In the lab, CdGe2Na2Se6 (Cc) shows a volume of 27.11 Å³/atom (296 K, diffraction).
Q: What does HSE06+D3 give for CdGe₂Na₂Se₆ [No. 9]?
A: The volume is 26 Å³ per atom.

Task: estimate the r2SCAN result for InNiSc [No. 51].
Answer: states at the Fermi level 0.74 per eV per atom

Experiment gives unstrained Si3N4 (P63/m) a volume of 10.40 Å³/atom (295 K, diffraction).
Q: What does r2SCAN give for spinel silicon nitride (ε_[110] = -1.6%, uniaxial)?
A: The volume is 8 Å³ per atom.

Task: estimate the r2SCAN result for In₃Sc₅Sr [No. 193].
Answer: energy of formation -0.4 eV per atom

Q: What does r2SCAN give for AgNaS₄Y₂ [No. 74]?
A: The calculated least direct gap is 2.56 eV.

Task: estimate the PBEsol result for Ir₃NbW₂ [No. 123].
Answer: lowest optical phonon at the zone centre (negative if imaginary) 76.88 cm⁻¹, resistivity from phonons at 300 K (in the basal plane) 8.407 μΩ cm, resistivity from phonons at 300 K (along c) 13.77 μΩ cm, electron-phonon coupling constant λ 0.437 and electrons' mean free path at 300 K 9.178 nm

Q: What does r²SCAN with HSE06 band edges give for Mn replacing Mg in MgN₅O₂P₃Sr [No. 14] (growth conditions giving the lowest defect formation energy)?
A: The formation energy with Fermi level at valence band top (charge -1) is 5.84 eV, the formation energy with Fermi level at valence band top (charge -2) is 11.84 eV and the formation energy with Fermi level at valence band top (charge -3) is 16.66 eV.

Task: estimate the PBEsol result for LaGaSe2 [P21/m].
Answer: lowest optical phonon at the zone centre (negative if imaginary) 58.90 cm⁻¹, mean electronic relative permittivity 12.96 and long-wavelength refractive index (mean over directions) 3.600

Q: What does PBEsol give for H₆IrNaPb [No. 156]?
A: The lowest optical phonon at the zone centre (negative if imaginary) is 63.10 cm⁻¹, the mean electronic relative permittivity is 6.536, the long-wavelength refractive index (mean over directions) is 2.557 and the birefringence (extraordinary less ordinary index) is -0.295.

Q: What does r²SCAN+DMFT at 600 K with a fixed double counting, paramagnetic give for GaLaNi [No. 14]?
A: The paramagnet's gap by DMFT is 0.0 eV, the mass enhancement by DMFT is 1.08, the electronic heat capacity coefficient γ by DMFT, per formula unit is 3.8 mJ/(mol K²), the largest instantaneous local moment along one axis by DMFT is 0.99 μB and the paramagnet's largest lasting local moment along one axis by DMFT is 0.03 μB.

Q: What does HSE06 give for Al₂CaGe₂ [No. 164]?
A: The calculated band gap is 0.0 eV.

Task: estimate the r2SCAN result for Ag₈Si [No. 139].
Answer: colour CIELAB (L*) 91, colour CIELAB (a*) 0.00, colour CIELAB (b*) 7 and colour CIELAB (C*) 7

Task: estimate the r2SCAN result for Ga₂LaMgRh₂ [No. 164].
Answer: permittivity at 633 nm (ε1) -5.6 and permittivity at 633 nm (ε2) 16

Q: What does r²SCAN+U give for As₂CaFeO₁₀Zn [No. 2]?
A: The elastic constant (C24) is -17.9 GPa, the elastic constant (C25) is -8.8 GPa, the elastic constant (C26) is 14.1 GPa, the elastic constant (C35) is 6.2 GPa and the elastic constant (C36) is 7.6 GPa.

Task: estimate the r²SCAN with HSE06 band edges result for a Sn-site vacancy in kesterite BeCu₂Se₄Sn.
Answer: transition level above valence band (+2/+1) 0.34 eV and transition level below conduction band (+2/+1) 0.86 eV

Q: What does r²SCAN+rVV10 give for La₃SbTe₂ [No. 71]?
A: The elastic constant (C44) is 16.5 GPa, the elastic constant (C55) is 67.3 GPa and the elastic constant (C66) is 16.7 GPa.

Task: estimate the r²SCAN with HSE06 band edges result for Sc on Y's site in YSc3O6 [P21/m] (in the growth that favours it most) (remark: further charges may be stable).
Answer: formation energy with Fermi level at valence band top (charge 0) 0.60 eV

Q: What does r²SCAN with HSE06 band edges give for In replacing Zn in wurtzite zinc sulfide [No. 186] (growth conditions giving the lowest defect formation energy)?
A: The formation energy with Fermi level at valence band top (charge +1) is -1.48 eV and the formation energy with Fermi level at valence band top (charge -1) is 4.64 eV.

Q: What does r²SCAN + SOC give for OSTi [No. 11]?
A: The valence spin splitting is 0.00 meV, the valence spin splitting coefficient α is 0.00 eV Å, the conduction spin splitting is 0.00 meV and the conduction spin splitting coefficient α is 0.00 eV Å.

When HfN (Fm-3m) is measured, the formation enthalpy is -368.84 kJ/mol (298 K).
Task: estimate the r²SCAN+rVV10, corrected for spin-orbit coupling result for rock-salt HfN [Fm-3m].
Answer: energy of formation -2.0 eV per atom

Q: What does HISS+SOC give for a (11-20)-oriented Al₅Ga surface [No. 187] (film thickness 4.3 Å) (remark: doubtful)?
A: The density of states within about 0.2 eV of the Fermi level is 0.339 states/eV per atom.

Task: estimate the r2SCAN result for AmLiSe₂ [No. 166].
Answer: plasma frequency 2.13 eV, rms Fermi velocity 2.52 ×10⁵ m/s, resistivity times mean free path 29.1 ×10⁻¹⁶ Ω m², lowest plasma frequency 1.47 eV, highest plasma frequency 2.39 eV and resistivity times mean free path along best axis 24.2 ×10⁻¹⁶ Ω m²

Task: estimate the r²SCAN+rVV10 result for MoS₈W₃ [No. 187].
Answer: energy above hull 0.0 meV/atom, cohesive energy 5.59 eV/atom, density 6.91 g/cm³ and formation energy with spin-orbit coupling -0.916 eV/atom

Q: What does r²SCAN+rVV10 with HSE06 band edges give for a Hg-site vacancy in Hg₂Te₃Zn [No. 9] (position 4a, x/a = 0, y/b = 0.08, z/c = 0) (remark: further charges may be stable)?
A: The transition level above valence band (0/-2) is 0.10 eV and the transition level below conduction band (0/-2) is 0.56 eV.

Q: What does r2SCAN give for AgTiVO5 [C2/c]?
A: The field gradient Vzz (Ag) is 7.42 ×10²¹ V/m², the field gradient's asymmetry (Ag) is 0.57, the field gradient Vzz (Ti) is -9.68 ×10²¹ V/m², the field gradient's asymmetry (Ti) is 0.27, the quadrupole coupling size (Ti) is 57.8 MHz and the highest NQR line (Ti) is 12.3 MHz.

Q: What does r2SCAN give for HZO [No. 65]?
A: The calculated least direct gap with spin-orbit coupling is 4.20 eV.

Task: estimate the r2SCAN result for InIrMgZr [No. 216].
Answer: calculated smallest direct gap 1.526 eV

As measured, KCrF3 (C2/m) has an ordered moment of 3.34 μB (for Cr, at 10 K, by neutron diffraction, on a polycrystal).
Task: estimate the r²SCAN+U result for tetragonal perovskite potassium chromium trifluoride.
Answer: largest atomic moment 3.10 μB, magnetisation 0.00 T and lead of parallel spins over the best other order -3 meV per magnetic atom

Q: What does LDA (VWN) give for CoNi₂ [No. 164]?
A: The net moment is 1.0 μB per atom.

Q: What does r²SCAN-L give for CoGa₂Zr [No. 63]?
A: The calculated band gap is 0.0 eV.

Task: estimate the r2SCAN result for GeNiTi [No. 62] ((001) plane strained biaxially by -1.5%).
Answer: lowest optical phonon at the zone centre (negative if imaginary) 114.2 cm⁻¹

Task: estimate the HSE06 + SOC result for holes in BaCdSbF [P4/nmm].
Answer: highest power factor over relaxation time (with a coefficient of at least 100 microvolt per K, 600 K) 12 ×10¹⁰ W/(m K² s) and highest power factor over relaxation time (with a coefficient of at least 100 microvolt per K, 900 K) 29 ×10¹⁰ W/(m K² s)